Simulation summary

L12 Au3Pd by GGA-PBEsol → bulk resistivity at room temperature 2 uOhm cm
B2 PdCu by r²SCAN → bulk resistivity at room temperature 4 uOhm cm [experimental value: resistivity = 5.48 μΩ cm (polycrystal, 295 K, resistometry)]
NbMo2 (space group I4/mmm, #139) by GGA-PBEsol → bulk resistivity at room temperature 5 uOhm cm
NbSiC2 (space group P3m1, #156) by r²SCAN (remark: doubtful) → bulk resistivity at room temperature 144 uOhm cm